Calculated properties

compound & symmetry & system & theory & remark & result & lab value \\
\hline
IrLi & P$\bar{6}$m2, #187 & - & GGA-PBEsol & - & ρλ along the c-axis 864.9 10⁻¹⁶ Ω m² & - \\
LiBC$_{2}$ & Cmcm, #63 & - & r²SCAN & - & ΔE$_{f}$ -0.30 eV per atom & - \\
B$_{6}$P$_{5}$N & Cm, #8 & neutral vacant P site (site 3 of 3), 36 atoms per supercell & GGA-PBEsol & doubtful: the moment doesn't fit the electron count, so bands are partly filled on this k-mesh & total spin moment per cell 0.884 μ_B; largest single-site spin moment (m$_{max}$) 0.088 μ_B & - \\
stishovite (SiO$_{2}$) & - & - & GW (G0W0 from PBEsol) & - & computed VBM–CBM gap 8.25 eV & optical gap = 8.75 eV (single crystal, 290 K, optical absorption threshold) \\
MoMgLi$_{6}$O$_{6}$F$_{2}$ & Fm$\bar{3}$m, #225 & - & r²SCAN & - & crystallographic density D$_{x}$ 3.70 g/cc; ΔE vs. competing phases 13 meV per atom; cohesion energy 4.81 eV per atom & - \\
MgInGaTe4 & R3m & - & r²SCAN & - & cell volume per atom 33.4 Å3/atom & - \\
HfTi$_{2}$CN$_{2}$ & I4/mmm, #139 & - & GGA-PBEsol & - & min. optical phonon freq. at Γ (imag. as negative) 188.1 cm^-1; phonon-limited basal-plane resistivity at 300 K 31.71 uOhm cm; c-axis resistivity due to electron-phonon scattering at 300 K 17.74 uOhm cm; total EPC strength λ 0.783; electron MFP at 300 K 3.699 nm & - \\
Ba2MgCdTe4 & Pmc21 & - & HSE & - & computed minimum vertical gap between the valence and conduction bands 2.03 eV & - \\
zinc-blende BP & F-43m & +3.38% shear strain between [110] and [001] & SevenNet-l3i5 (machine-learned potential) & - & elastic strain energy 2.910 meV per atom; shear stress component 2.387 GPa & - \\
AgBaSF & P4/nmm, #129 & - & r2SCAN+rVV10 & - & cell volume per atom 20.7 Å3/atom & - \\
PbSn$_{3}$O$_{8}$ & Immm, #71 & - & HSE06+D3(BJ) & - & computed VBM–CBM gap 1.73 eV & - \\
FeYBr & P$\bar{3}$m1, #164 & double counting: following, kelvin: 600 & PBEsol+DMFT at 600 K, paramagnetic & - & DMFT-calculated electronic gap of the paramagnet 0.0 eV; effective mass enhancement from dynamical mean-field theory 1.7; linear specific-heat coefficient γ (DMFT, per f.u.) 13.1 mJ/(mol K²); largest PM-state long-lived site magnetic moment along one axis calculated with DMFT 0.7 μ_B; largest DMFT instantaneous local moment m$_{inst}$ along the spin quantisation axis 1.88 μ_B & - \\
MoI$_{2}$Cl & Cmcm, #63 & - & r2SCAN+rVV10 & - & total magnetic moment per atom 0.00 Bohr magnetons per atom & - \\
SnSiO$_{4}$ & P2/c, #13 & - & r²SCAN & - & highest hole effective mass in any crystal direction 9.07 mₑ; energy separation between the highest and second-highest valence bands at the VBM k-point 0.31 eV; smallest splitting between the lowest and next conduction bands near the conduction band minimum 2.82 eV; minimum splitting between the top two valence bands near the VBM 0.00 eV & - \\
CeIr2 & Fd-3m & - & r²SCAN & - & crystallographic density D$_{x}$ 15.97 g/cc; ΔE vs. competing phases -96 meV per atom; cohesion energy 6.90 eV per atom & - \\
SnTiLaNaO$_{6}$ & P4mm, #99 & 1/1 superlattice & GGA-PBEsol & doubtful & m$_{e}$* 0.66 mₑ & - \\
Li2MgGa2 & R-3m & - & phonons alone in r2SCAN, at 300 K & - & r2SCAN electron mean free path at 300 K 7.5 nm & - \\
LiRhSe2 & R3m & - & GGA-PBEsol & - & crystallographic density D$_{x}$ 5.72 g/cc & - \\
Cu4NiO5 & C2/m & - & r²SCAN & - & crystallographic density D$_{x}$ 6.28 g/cc; cohesion energy 4.19 eV per atom & - \\
Au$_{2}$BaS$_{2}$ & I4/mmm, #139 & - & DFT-LDA & - & electronic DOS in a window of about ±0.2 eV centered on the Fermi energy 0.047 states/eV per atom & - \\
Cd$_{9}$Mg$_{8}$K$_{2}$ & R$\bar{3}$m, #166 & - & r²SCAN & - & ΔE$_{f}$ -0.07 eV per atom & - \\
cubic Rb$_{2}$Se & - & - & GW (G0W0 from LDA) & - & computed VBM–CBM gap 3.20 eV & - \\
delafossite AlCuO$_{2}$ & R$\bar{3}$m, #166 & - & PET-OMAD-S (machine-learned potential) & - & cell volume per atom 9.9 Å3/atom & volume = 10.04 Å³/atom (diffraction) \\
HfNa$_{2}$F$_{6}$ & P321, #150 & - & r²SCAN & without LO-TO splitting & top zone-centre optical mode 596 cm^-1 & - \\
NiMoWAl & F$\bar{4}$3m, #216 & - & r²SCAN & without LO-TO splitting & top zone-centre optical mode 316 cm^-1 & - \\
Fe$_{2}$AsSe$_{3}$ & Pm, #6 & - & r²SCAN & - & site magnetic moment (max.) 1.13 μ_B; saturation magnetic polarisation J$_{s}$ 0.00 T; absolute spin polarisation at the Fermi level 0.0 %; E(lowest non-FM order) − E(FM) -6 meV per magnetic atom & - \\
Ni2MnO4 & Cmmm & - & HSE & - & ΔE$_{f}$ -1.58 eV per atom & - \\
cubic Laves phase W$_{2}$Hf & - & uniaxial [111] strain of -1% & GGA-PBE & - & electronic DOS in a window of about ±0.2 eV centered on the Fermi energy 0.433 states/eV per atom; elastic strain energy 1.557 meV per atom; uniaxial stress σ (positive in tension) -2.715 GPa & - \\
Tc$_{4}$O$_{11}$F$_{6}$ & P$\bar{1}$, #2 & gap: G0W0, wavelength: 589, thickness: 500 & r2SCAN+rVV10 with independent particles and G0W0's gap, at long wavelengths & - & n(0) (IPA) 2.20; independent-particle birefringence Δn in the long-wavelength limit 0.295 & - \\
Rb2Ca9Se9 & P4/nmm & - & r²SCAN & - & crystallographic density D$_{x}$ 3.03 g/cc; ΔE vs. competing phases 46 meV per atom; cohesion energy 4.20 eV per atom; density of states at the Fermi level 0.16 per eV per atom & - \\
monoclinic Tm$_{2}$NiSiO$_{6}$ & P2$_{1}$/c & - & GGA-PBE & - & B$_{0}$ 192 GPa & - \\
NiAs-type MnSe & P6$_{3}$/mmc, #194 & - & HSE & - & site magnetic moment (max.) 4.47 μ_B; saturation magnetic polarisation J$_{s}$ 0.00 T; E(lowest non-FM order) − E(FM) -123 meV per magnetic atom & - \\